Fe₂MnSn in I4mm by r2SCAN -> magnitude of the spin contribution to the iron magnetic moment in the presence of SOC 2.73 μB, magnitude of the spin contribution to the manganese magnetic moment in the presence of SOC 3.73 μB
Cs₂Se₂Cl in C2/m by r²SCAN+rVV10 -> CIELAB lightness 44, a* (CIELAB colour) 3, CIELAB yellow-blue coordinate b* -8, chroma in the CIE L*a*b* colour space 9
Cs₂AgIrF₆ in Fm3̄m by r2SCAN -> ΔE_hull 37 meV atom⁻¹, crystal binding energy relative to isolated atoms 3.83 eV per atom, density 6.41 g/cm^3, SOC-corrected formation energy -2.177 eV per atom
tellurium dioxide (TeO₂) in P2₁/c by r²SCAN+D4 -> cell volume per atom 13 Å3/atom [expt.: TeO2 (P41212): volume = 14.70 Å³/atom (diffraction)]
Rb5ZnGeBr3 in P21/m by r2SCAN -> E_form -1.2 eV per atom
actinium oxybromide (AcOBr) in P4/nmm by r2SCAN -> bandgap pressure coefficient α_P -80.3 meV/GPa, calculated dE_g/d ln V 3.95 eV, calculated V(∂E_g^dir/∂V) 3.95 eV, bulk modulus 49.3 GPa
NiRuRhIr in R3m by r2SCAN -> PDOS(E_F) of nickel 3d orbitals per eV per atom of Ni 1.43, PDOS(E_F) of ruthenium 4d orbitals per eV per atom of Ru 1.15, PDOS(E_F) of rhodium 4d orbitals per eV per atom of Rh 1.08, PDOS(E_F) of iridium 5d orbitals per eV per atom of Ir 0.87
In5SnSb3Te in P1 by PBEsol -> min. optical phonon freq. at Γ (imag. as negative) 44.05 cm^-1
C₁₂H₁₆Cl₃N₈Rh in P1̄ by r²SCAN+rVV10 -> ⟨V_Bader⟩(Rh) 12.3 Å3, ⟨V_Bader⟩(C) 11.2 Å3, ⟨V_Bader⟩(N) 11.5 Å3, ⟨V_Bader⟩(H) 5.2 Å3, ⟨V_Bader⟩(Cl) 31.5 Å3
SrWON₂ in P1 by r²SCAN shifted to the HSE06 gap -> calculated absorption edge offset above E_g 0.21 eV, direct absorption edge (α = 10 μm⁻¹) 2.57 eV, coefficient of direct absorption for 589 nm light 5.1 per μm, limiting efficiency of a 0.5-micrometre-thick solar cell based on the direct absorption spectrum 27.7 %
Yb₂Te₄SO₁₄ in P1̄ by r2SCAN -> ΔE_hull 0.0 meV atom⁻¹, crystal binding energy relative to isolated atoms 4.45 eV per atom, density 6.21 g/cm^3, SOC-corrected formation energy -1.793 eV per atom
TmZnSn₂ in P4/nmm by r2SCAN -> B_0 70 GPa
TaPd in Pmma by MACE-MPA-0 (machine-learned potential) -> min. optical phonon freq. at Γ (imag. as negative) 37.78 cm^-1
Mn₃Fe₂W(PO₄)₆ in P1 by r²SCAN+U -> B_0 98 GPa
MgAgAs-type hafnium nickel tin by rev-vdW-DF2 -> isotropic shear modulus 79.5 GPa, polycrystalline Young's modulus E 199 GPa, isotropic Poisson's ratio 0.251, elastic tensor component C11 250 GPa, elastic tensor component C12 75.1 GPa, elastic tensor component C13 75.1 GPa [expt.: shear modulus = 65.9 GPa (half-Heusler, isotropic polycrystal, printed as c44, RUS), Young's modulus = 161.1 GPa (half-Heusler, polycrystal, RUS), Poisson's ratio = 0.223 (half-Heusler, polycrystal, hot-pressed)]
BaLaBiO₄ in Imma by r2SCAN -> c-axis hole effective mass 1.0 m_0, m_h* along a 1.4 m_0, m_h* along b 1.6 m_0
NaTl2AsF6 in Fm-3m by HSE06 -> calculated band-gap energy 4.9 eV
LaAu₂InGa in P4/nmm by r2SCAN -> V_zz(La) 3.53 ×10²¹ V/m², EFG asymmetry (La) 0.00, La quadrupolar coupling magnitude 17.6 MHz, highest La NQR frequency 3.77 MHz, EFG asymmetry (In) 0.00
Sr₂MgAg₃Sn₄ in P4̄m2 by r2SCAN -> Mg quadrupolar coupling magnitude 2.75 MHz, highest Mg NQR frequency 0.825 MHz
Nb₅Co₃ in Cmmm by r2SCAN -> E_form 0.0 eV per atom
η-Mo3Fe3N in Fd-3m, (110) surface by r2SCAN -> γ_surf 2.6 J/m2
Na₂PtH₂F₈ in C2/m by r2SCAN -> ΔE_hull 0.0 meV atom⁻¹, crystal binding energy relative to isolated atoms 3.62 eV per atom, density 4.42 g/cm^3, SOC-corrected formation energy -2.124 eV per atom
Ce₂SeS in R3̄m by r2SCAN -> magnetization M 0.0 μB/atom
Y₃Zn in Immm by r2SCAN -> ε_2^inter(3 eV) 11, ε_2^inter(5 eV) 5.3
Y2Bi2O7 in Fd-3m by r2SCAN -> closest Bi–O contact distance 2.21 Å, closest Y–O contact distance 2.34 Å
Fe₃Cr₂Sb(PO₄)₆ in P1 by r²SCAN+U -> fully spin-polarised energy range at the top of the valence band 0.43 eV, CBM offset between the two spin channels 0.16 eV
rhombohedral Bi2Se3 in R-3m, F on Se's site, site 6c at 0 0 0.21, in the growth that favours it most by r²SCAN+rVV10 with HSE06 band edges (remark: further charges may be stable) -> defect formation energy with E_F halfway between the VBM and CBM 0.51 eV
Ba₂CaF₆ in Immm by r2SCAN -> min. optical phonon freq. at Γ (imag. as negative) 83.70 cm^-1, average ε_∞ 2.267, static refractive index n(0) averaged over directions 1.506
TlCaAsCl₆ in P312 by r²SCAN + SOC -> VB spin splitting 0.00 meV, valence-band spin-splitting coefficient α 0.08 eV Å, spin splitting of the conduction band 10 meV, CB spin-splitting coefficient α 0.24 eV Å
Zr3SbN in Cmcm by r2SCAN -> B_0 150 GPa
La2MgIn2 in C2/m by r2SCAN -> B_0 48 GPa
CuAlP₂Se₆ in R3 by r²SCAN+rVV10 -> root-mean-square displacement of selenium along the c axis at 298 K 0.142 Å, root-mean-square displacement of selenium perpendicular to the c axis at 298 K 0.102 Å